Computed values

| Formula | Space group | measured | Method | Bandgap pressure coefficient α<sub>P</sub> [meV/GPa] | Calculated V(dE_g/dV) [eV] | Volume scaling exponent of the magnetic moment | Bulk modulus [GPa] |
|---|---|---|---|---|---|---|---|
| Mn<sub>4</sub>Ta<sub>2</sub>O<sub>9</sub> | #9 | Mn4Ta2O9 (P-3c1): bulk modulus = 153.3 GPa (powder, high-pressure synchrotron XRD) | r²SCAN+U | -34.7 | 5.56 | 0.09 | 160 |
| Mg14CrVO16 | Pmmm | - | r²SCAN+U | -9.7 | 1.62 | 0.16 | 167 |